[r²SCAN] orthorhombic Ni₂GeTe (Pmmn, No. 59): intensity reflection coefficient at 450 nm = 37 %, intensity reflection coefficient at 550 nm = 56 %, intensity reflection coefficient at 633 nm = 63 %, intensity reflection coefficient at 650 nm = 64 %
[r2SCAN+rVV10] Fm-3m Al(100) on Fm-3m CsF(100) (remark: this method failed a lab check: work of separation): work of separation (WoS) = 0.431 J/m^2
[GFN1-xTB (tight binding)] orthorhombic Pb₃SeTe₂ (Cmmm, No. 65), P = 4 GPa: cell volume per atom = 24 Å^3/atom
[r²SCAN] tetragonal Ag₂SO₄ (I4̄2m, No. 121): cell volume per atom = 15 Å^3/atom [measured: Ag2SO4 (Fddd): volume = 13.40 Å³/atom (diffraction)]
[r²SCAN] trigonal SrSiTeO₆ (P312, No. 149): rate of change of the top mode's frequency with pressure = 5.0 cm-1/GPa, −∂ln ν/∂ln V for the topmost phonon mode = 0.74, minimum mode Grüneisen parameter γ_min (ω ≥ 50 cm-1) = 0.12, bulk modulus (K) = 112 GPa
[r2SCAN shifted to the HSE06 gap] Ba3Zn2(BO3)3F (Pnma): n∞ = 1.71, high-frequency dielectric constant = 2.91, RI at 589 nm = 1.72, long-wavelength birefringence = 0.017, optical anisotropy Δn (589 nm) = 0.018, νd = 59
[r²SCAN] monoclinic Ba₂Cd₃In (Cm, No. 8): imaginary dielectric function ε2 (interband only) at 0.5 eV = 63, imaginary dielectric function ε2 (interband only) at 0.75 eV = 49, imaginary dielectric function ε2 (interband only) at 1 eV = 27, imaginary dielectric function ε2 (interband only) at 1.25 eV = 22, imaginary dielectric function ε2 (interband only) at 1.5 eV = 24, imaginary dielectric function ε2 (interband only) at 2 eV = 16
[r2SCAN+U] tetragonal Mg₁₄ZnVO₁₆ (P4/mmm, No. 123): minimum magnesium–oxygen bond distance d_min = 2.07 Å, minimum vanadium–oxygen bond distance d_min = 2.11 Å, minimum zinc–oxygen bond distance d_min = 2.11 Å
[r2SCAN+rVV10] PbSe(100) with a ThN(111) overlayer: smallest cross-interface atomic separation = 2.86 Å, interface dipole barrier = -0.62 eV
[r2SCAN+rVV10 shifted to the HSE06 gap] monoclinic Cs₃La₂CeTe₆ (C2/m, No. 12): index of refraction at 589 nm for light polarized perpendicular to the ab-plane = 2.27, RI at 589 nm (along b) = 2.39, na(589 nm) = 2.39
[r2SCAN+rVV10 with HSE06 band edges] BaSb2F12 (P-1), Ge on Sb's site (remark: further charges may be stable): emission FWHM at room temperature for electron capture in charge state 0 = 0.92 eV
[r2SCAN+rVV10] rhombohedral FrLaS₂ (R3̄m, No. 166): EFG Vzz (Fr) = -35.9 ×10²¹ V/m², Fr quadrupolar asymmetry parameter ηQ = 0.00, EFG Vzz (La) = 6.90 ×10²¹ V/m², La quadrupolar asymmetry parameter ηQ = 0.00, magnitude of CQ(La) = 34.4 MHz, La NQR frequency ν_NQR (highest line) = 7.37 MHz
[r²SCAN] Mn2CoGe (P4/mmm): calculated band gap = 0.0 eV
[SevenNet-l3i5 (machine-learned potential)] MgZnSe2 (R3m), -3.6% biaxial strain in the (0001) plane, other dimensions held: ΔE vs. the undeformed cell = 24.15 meV/atom, average in-plane stress (σxx + σyy)/2 (tensile > 0) = -4.599 GPa
[r2SCAN+rVV10] trigonal NaRhTe₂ (P3̄m1, No. 164): conduction-band effective mass parallel to the ab plane = 0.24 m₀, me* along c = 0.35 m₀
[GGA-PBEsol] orthorhombic Cd₃STe₂ (Imm2, No. 44), biaxial ε∥ = -3%, (001) plane: cell volume per atom = 30 Å^3/atom
[r2SCAN+rVV10 shifted to the HSE06 gap] rhombohedral Cs₂K₂HgAs₂ (R3̄m, No. 166): calculated absorption onset relative to the band gap = 0.68 eV, photon energy at which the direct absorption coefficient reaches 10 μm⁻¹ = 2.28 eV, direct absorption coefficient at 589 nm = 2.3 per μm, limiting efficiency of a 0.5-micrometre-thick solar cell based on the direct absorption spectrum = 15.9 %
[r2SCAN+rVV10] monoclinic C₇H₁₄CuN₄S₂ (P2₁, No. 4): number of electrons in occupied 1s states per H atom = 0.6, occupied H 1s band centre relative to the VBM = -5.55 eV, number of electrons in occupied 3p states per S atom = 4.3, occupied S 3p band centre relative to the VBM = -2.10 eV
[r²SCAN] monoclinic PdNb₂O₆ (C2/c, No. 15): shear modulus μ = 42.9 GPa, Young's modulus of elasticity = 116 GPa, Poisson's ratio (μ) = 0.35, volumetric mass density = 5.48 g cm⁻³, bulk modulus = 120 GPa, AU = 2.8
[r²SCAN] orthorhombic Sc₂Co₂In (Cmmm, No. 65): absorption cross section per unit volume of a small sphere in water from 400 to 700 nm = 14 μm²/μm³, absorption cross section per unit volume of a small sphere in water from 700 to 1350 nm = 6.1 μm²/μm³
[HSE06 with spin–orbit coupling] rhombohedral Ag₄Bi₃InS₈ (R3̄m, No. 166): intrinsic thermopower at room temperature = 24 μV/K, intrinsic thermopower at 600 K = 23 μV/K, intrinsic thermopower at 900 K = 24 μV/K
[r²SCAN] hexagonal Sc₃NiPd₂Sn₃ (P6̄2m, No. 189): mean Bader effective charge QB of Sc = 1.58 e, mean Bader effective charge QB of Ni = -0.84 e, mean Bader effective charge QB of Pd = -1.47 e, mean Bader effective charge QB of Sn = -0.32 e
[r²SCAN] tetragonal Ta₃Cu₅ (P4/mmm, No. 123), biaxial ε∥ = +0.8%, (001) plane: cell volume per atom = 14 Å^3/atom
[r2SCAN+rVV10] Sc₅Si₃(101̄0) with a RhSi(110) overlayer: work of separation (WoS) = 3.28 J/m^2, smallest cross-interface atomic separation = 2.44 Å, V_CPD = 1.96 eV